Calculated properties

r²SCAN with spin–orbit coupling run on CoIr5Al6 (space group Cmmm) finished: spin magnetization = 0.06 T
r2SCAN run on monoclinic Y2MoO6 finished: 1D u_rms(Y) at 0 K = 0.036 Å, 1D u_rms(Mo) at 0 K = 0.033 Å, 1D u_rms(O) at 0 K = 0.057 Å
r2SCAN run on UPdAs2 (space group P4/nmm) finished: bulk resistivity times mean free path along the axis where the product is largest = 123 ×10⁻¹⁶ Ω m², spin polarization of the current = -64 %
BEEF-vdW run on chalcopyrite silver gallium sulfide, substitutional copper impurity at the silver site (CuAg), 1 out of 8 (remark: doubtful: it includes the strain energy of another functional's geometry) finished: energy of substitution = 0.0 eV
r²SCAN+rVV10 run on Sn4TeS3 (space group Pm) finished: heat of formation = -0.4 eV per atom
r²SCAN+rVV10 with HSE06 band edges run on hexagonal BeO(11-20) on tetragonal AgLaOS(001) finished: valence band offset (BeO relative to AgLaOS) = -4.24 eV, conduction band offset (BeO relative to AgLaOS) = 2.96 eV
r2SCAN run on inverse Heusler Fe2CrGa finished: ε′(633 nm) = -2.1, Im(ε) at 633 nm = 21
HSE06 run on beta-sodium borohydride (space group P4_2/nmc), sodium vacancy defect (VNa) finished: (+1/-1) level relative to the valence band maximum = 2.78 eV, (+1/-1) level's depth below the conduction band minimum = 4.83 eV
MACE-MPA-0 (machine-learned potential) run on HfTa2Mn3 (space group I4/mmm), ordered I4/mmm structure with 67% unlike-atom pairs finished: incompressibility = 217 GPa
PET-OMAD-S (machine-learned potential) run on rock-salt lead telluride (space group Fm-3m) finished: VRH shear modulus G = 19.82 GPa, Young's modulus (Voigt–Reuss–Hill average) = 50.95 GPa, C11 = 114.9 GPa, C12 = 1.93 GPa, C44 = 8.03 GPa, Poisson's ratio (Voigt–Reuss–Hill average) = 0.285; vs experimental value: shear modulus 21.1 GPa (300 K, ultrasonic pulse-echo), Young's modulus 54.1 GPa (300 K, ultrasonic pulse-echo), C11 108 GPa (303.2 K, measured by Houston et al.), C12 7.68 GPa (rock salt, single crystal), C44 13.22 GPa (single crystal, 300 K), Poisson's ratio 0.26
r²SCAN+D3(BJ) run on TaNbO2Br4I2 (space group Cm), +1.6% uniaxial strain along [001] finished: cell volume per atom = 28 Å³/atom
r²SCAN+rVV10 run on WTeSe (space group P-3m1), T/K = 600 finished: κ-weighted median phonon group velocity for transport along the least conductive direction = 1.3 km s⁻¹, τ_median of heat carriers along the axis of smallest κ = 98 ps
r2SCAN run on CaI2 (calcium iodide) (space group P-3m1) finished: unit cell dimension a = 4.516 Å, lattice constant c = 7.252 Å; vs experimental value: a = 4.48, c = 6.96 Å (diffraction)
r2SCAN run on Ca2Cu3Ge5 (space group Ibam) finished: Drude plasma energy ħΩ_p = 4.07 eV, rms Fermi velocity ⟨v_F²⟩^(1/2) = 6.72 ×10⁵ m/s, ρ_0 × λ = 22.3 ×10⁻¹⁶ Ω m², minimum plasma energy ħω_p = 2.62 eV, Drude plasma energy (maximum over directions) = 5.43 eV, ρλ product along the best axis = 14.0 ×10⁻¹⁶ Ω m²
r²SCAN+rVV10 run on Rb2KOBr (space group P4/mmm) finished: heat of formation = -1.5 eV per atom
r²SCAN+U run on AgCrOF4 (space group P-1) finished: electronic density of states at the Fermi level N(E_F) = 0.32 per eV per atom
PBE0 run on fluorite terbium dioxide, explicit 4f valence electrons finished: calculated bandgap energy = 3.3 eV; vs experimental value: optical gap 2.0 eV (for charge transfer from O 2p to Tb 4f, at an unstated temperature, by diffuse reflectance)
HSE06 run on C4H10HgS2 (space group C2/c) finished: calculated bandgap energy = 4.0 eV
r2SCAN run on YCuZnGe2 (space group I-4m2) finished: unscreened Drude plasma energy = 4.93 eV, lowest of the three principal unscreened plasma energies = 4.29 eV, ħω of the lowest plasmon = 15.32 eV, solar absorptance of an opaque sample = 43 %, luminous transmittance of a 10 nm thick film = 24 %, width of the hyperbolic region = 0.00 eV
r²SCAN with HSE06 band edges run on NaCuZrS3 (space group Cmcm), copper antisite on the zirconium site (CuZr) finished: (-2/-3) level relative to the valence band maximum = 0.81 eV, (-2/-3) level's depth below the conduction band minimum = 0.59 eV
r2SCAN run on HfTi2O6 (space group P21/c), (31-1) surface finished: surface energy per unit area = 0.8 J m⁻²
r²SCAN shifted to the HSE06 gap run on BaAg2F4 (space group I4_1/a) finished: n(E ⊥ c) at 589 nm = 1.71, refractive index n_c at 589 nm = 1.68
PBEsol0 run on HfZr4S3Se7 (space group P3m1), +3% uniaxial deformation along [11-20], cell otherwise fixed finished: calculated bandgap energy = 1.7 eV
r²SCAN+U run on NbWO5 (space group P-1), (1-10) surface finished: surface energy per unit area = 0.8 J m⁻²